Task: estimate the r2SCAN result for Cr3Pd13 (space group Amm2, #38).
Answer: largest atomic moment 3.27 μB, magnetisation 0.00 T, size of the spin polarisation at Fermi level 0.00 % and lead of parallel spins over the best other order -123 meV per magnetic atom

Q: What does r2SCAN with HSE06 band edges give for a N substitutional on O (NO) in BaHf(PO4)2 (space group P-3m1, #164) (6i site at (0.18, 0.82, 0.33)) (remark: The perfect crystal gains by a distortion that a defect or a carrier set off in another calculation, so it is probably unstable at 0 K, and these numbers are for the undistorted form)?
A: The unpaired electrons (charge +1) is 2, the unpaired electrons (charge 0) is 1 and the unpaired electrons (charge -1) is 0.00.

Task: estimate the r2SCAN result for Fe3Pt4Cu2 (space group C2/m).
Answer: mean Bader charge (Fe) 0.78 e, mean Bader charge (Pt) -0.71 e and mean Bader charge (Cu) 0.24 e

Task: estimate the r2SCAN result for LaYIr2P2O2 (space group P4mm, #99).
Answer: reflectance (450 nm) 39 %, reflectance (550 nm) 33 %, reflectance (633 nm) 30 % and reflectance (650 nm) 31 %

Task: estimate the r2SCAN result for Rb2CeW3O12 (space group R-3m, #166).
Answer: r2SCAN gap without the coupling 2.17 eV

Q: What does HSE06 give for KBa5Hf4OsReO18 (space group P2/m, #10)?
A: The calculated band gap is 0.73 eV.

Task: estimate the r2SCAN+rVV10 shifted to the HSE06 gap result for Sc2OCl3 (space group C2/m, #12).
Answer: refractive index at long wavelengths 2.52, electronic permittivity 6.35, refractive index at 589 nm 2.32, birefringence at long wavelengths 0.054, birefringence at 589 nm 2.085 and onset of direct absorption at 1 per μm 1.45 eV

Q: What does optPBE-vdW give for NiIr3Co4 (space group C222, #21)?
A: The magnetic moment is 0.76 μB/atom.

Q: What does a hybrid's calculation of manganese's light (HSE06 ΔSCF on r2SCAN+U's structure, scaled to measurement) give for Li3Zn2SbO6 (space group C2/m, #12)?
A: The energy of Mn²⁺'s emission is 1.438 eV.

Task: estimate the HSE06 result for NaNpCl6 (space group C2/m, #12).
Answer: calculated layer band gap 2.59 eV

Q: What does r2SCAN give for Pd2TeSe2 (space group P21/m, #11)?
A: The width of hyperbolic range is 0.00 eV and the mean interband ε2 from 800 to 2500 nm is 38.

Q: What does PET-OMAD-S (machine-learned potential) give for the (100) surface of SrZn3 (space group Pmmn, #59) (8.6 Å thick film)?
A: The surface energy is 0.75 J/m2.